Calculated properties

orthorhombic Cs₂TiTeS₂ in Cmcm, #63 | r2SCAN+rVV10 | b-axis hole mass m_h,b 0.48 m_0 | hole effective mass along the c axis 0.84 m_0 | hole mass along the a-axis 12 m_0
orthorhombic Ti₂Bi in Cmcm, #63 | DFT (r2SCAN) | total magnetic moment per atom 0.00 Bohr magnetons per atom
CaLa2Ag6 in P6/mmm | DFT (r2SCAN) | D(E) averaged from about 0.2 eV below to about 0.2 eV above E_F 0.726 states/eV per atom
silicon, tellurium-tellurium pair (Te_Si–Te_Si) | hybrid DFT (HSE06) | pairing energy (> 0 is attractive) for p-type limit, E_F = E_v -0.41 eV | pairing energy (> 0 is attractive) for E_F = E_v + E_g/2 0.73 eV | pairing energy (> 0 is attractive) for n-type limit, E_F = E_c 1.19 eV | pairing energy (> 0 is attractive) for neutral defects 1.19 eV
MgTi in P-6m2 | hybrid DFT (HSE06) | theoretical band-gap energy 0.00 eV
fcc copper(111) on a hexagonal lanthanum fluoride selenide (0001) substrate | r2SCAN+rVV10 (remark: this method failed a lab check: work of separation) | interface separation energy 1.05 J/m²
crystalline Hf₃Ta gate electrode on a-HfO₂, with 7 interfacial O atoms per nm² | DFT (r2SCAN) (remark: a learned potential made the glass) | Φ_m,vac (separated metal slab) 3.931 eV | unrelaxed work of adhesion 2.834 J/m²
trigonal BaHfSb₂O₈ in P3̄m1, #164 | SCAN | electron effective mass 0.43 m_0
Cu3Au-type PdAu₃ | BEEF-vdW | E_form -0.08 eV per atom; vs expt.: PdAu3 (alloy, Fm-3m): formation enthalpy -32 kJ/mol (298 K, direct reaction calorimetry)
rhombohedral Cu₂WReO₆ in R3̄, #148 | r2SCAN+U | maximum on-site magnetic moment 1.21 μB | magnetic polarization J 0.00 T | min(E_non-FM) − E_FM -103 meV per magnetic atom
hexagonal LaPdAs in P6₃/mmc, #194 | DFT (r2SCAN) | mean phonon frequency ⟨ω⟩ for La atoms 98 1/cm | mean phonon frequency ⟨ω⟩ for Pd atoms 106 1/cm | mean phonon frequency ⟨ω⟩ for As atoms 151 1/cm
TiMoB2 in Amm2, (001) surface, sites: 1 | RPA, on RPBE's structures | RPA adsorption energy of H -0.59 eV | RPA adsorption energy of CO -3.36 eV | adsorption energy difference (H minus CO) in the random phase approximation 2.77 eV
AgInSe2 in P42/m, +1% uniaxial strain along [100], other dimensions held | DFT-PBEsol | electron effective mass 0.41 m_0
orthorhombic aluminum niobate in Cmcm, #63 | DFT-PBEsol | bulk elastic modulus 99 GPa
ScHfNb2C4 in R3m | DFT (r2SCAN) | interband part of Im ε(ω) at a photon energy of 3 eV 12 | interband part of Im ε(ω) at a photon energy of 5 eV 11
CoPt2Ni9 in P-3m1, +1% biaxial strain in the (0001) plane | EAM (force field) | volume 11.4 Å³ per atom
tetragonal ordered In₀.₅Ga₀.₂₅Al₀.₂₅P in P4̄m2, #115 | DFT (r2SCAN) | G_Hill 42.89 GPa | Young's modulus (Voigt–Reuss–Hill average) 108.8 GPa | C11 144.2 GPa | C12 31.42 GPa | C13 59.09 GPa
tetragonal Mg₂PtCu in P4/mmm, #123 | DFT (r2SCAN) | main component V_zz of the EFG tensor at Mg -1.10 ×10²¹ V/m² | Mg-site field-gradient asymmetry parameter 0.77 | Mg quadrupolar coupling constant C_Q (absolute value) 5.28 MHz | highest NQR transition frequency for Mg 1.45 MHz | main component V_zz of the EFG tensor at Cu 1.00 ×10²¹ V/m² | Cu-site field-gradient asymmetry parameter 0.00
tetragonal Rh₃Zn₅ in I4/mmm, #139 | DFT (r2SCAN) | NN Rh–Zn separation 2.55 Å | nearest-neighbour spacing d(Zn–Zn) 2.61 Å
orthorhombic PbCd₂Te₃ in Imm2, #44 | DFT-PBEsol | electron effective mass 0.25 m_0
monoclinic Rh₄As₄SO₃ in Cm, #8 | HISS (remark: doubtful) | hole effective mass (harmonic mean over directions) 1.192 m_0
Ba5InGa5 in P-6m2 | DFT (r2SCAN) | avg. Bader charge (Ba) 1.07 e | avg. Bader charge (In) -2.17 e | avg. Bader charge (Ga) -0.64 e
hexagonal YPd₂Al₃ in P6/mmm, #191, (101̄0) plane strained biaxially by +1.5% | HISS | D(E) averaged from about 0.2 eV below to about 0.2 eV above E_F 0.346 states/eV per atom | E(ε) − E(0) 5.897 meV/atom | mean biaxial stress (tension positive) 3.587 GPa
Pm-3m Sr3BiN(110) on I4/mmm Ba2PbO4(001) | r2SCAN+rVV10 | interface separation energy 0.91 J/m² | shortest distance across the interface 2.27 Å